Experiment gives Cu2ZnSnSe4 (stannite, I-42m, 16 atoms per cell, 300 K) a cell volume of 366 Å³. Experiments find that CaSn2Ir (Cmcm, Z = 4, X-ray diffraction) has a cell volume of 351.7 Å³. Experiment gives Li2ZrN2 (P-3m1, 5 atoms per cell, powder diffraction) a cell volume of 51.04 Å³. Experiment gives Sm3S4 (I-43d, Z = 4, stoichiometric sample, smaller lattice constant) a cell volume of 618.4 Å³. Experiment gives Co2MnAl (Heusler, Fm-3m, 16 atoms per cell) a cell volume of 190 Å³. Experiments find that NaLiSi2H4O7 (C2/c, 60 atoms per cell, diffraction) has a cell volume of 602.6 Å³. Experiments find that C3H3O2 (P21/m, 32 atoms per cell, 293 K, diffraction) has a cell volume of 303.1 Å³. Experiment gives PdTi2 (C11b, I4/mmm, 6 atoms per cell) a cell volume of 96.85 Å³. Experiments find that CaRh2O4 (Pnma, 28 atoms per cell, diffraction) has a cell volume of 293.5 Å³. Experiments find that LiMn2O4 (Fd-3m, 56 atoms per cell, powder X-ray diffraction) has a cell volume of 560.7 Å³. Experiment gives Li5GaO4 (Pbca, Z = 8, diffraction) a cell volume of 767.6 Å³. Experiments find that Yb2Ti2O7 (pyrochlore, Fd-3m, Z = 8) has a cell volume of 1009 Å³. Experiments find that Rb2NbAgSe4 (Fddd, 64 atoms per cell, diffraction) has a cell volume of 2061 Å³. Experiment gives SrZnSb2 (Pnma, Z = 4, diffraction) a cell volume of 449.2 Å³. Experiments find that UInAu2 (Fm-3m, 16 atoms per cell, diffraction) has a cell volume of 338.5 Å³. Experiments find that Ni2ScSbO6 (R3, hexagonal axes, Z = 3, powder, 300 K, synchrotron X-ray diffraction) has a cell volume of 324.2 Å³. Experiment gives Mg5Hg3 (P63/mcm, 16 atoms per cell, diffraction) a cell volume of 350.4 Å³. Experiment gives Ni3Sb4O6F6 (cubic, I-43m, 38 atoms per cell) a cell volume of 527.1 Å³. Experiment gives K2TeO3 (P-3, 12 atoms per cell, diffraction) a cell volume of 241.4 Å³. Experiment gives MnCO3 (rhodochrosite, R-3c, hexagonal axes, 30 atoms per cell) a cell volume of 302.4 Å³. Experiments find that Nd3TiSb5 (P63/mcm, 18 atoms per cell, 295 K, diffraction) has a cell volume of 469.4 Å³. Experiment gives BAs (zincblende, F-43m, 8 atoms per cell) a cell volume of 108.5 Å³. Experiment gives TbNi4B (P6/mmm, Z = 2, 300 K, powder XRD) a cell volume of 149.9 Å³. Experiments find that SrHg2 (P6/mmm, 3 atoms per cell, diffraction) has a cell volume of 81.4 Å³.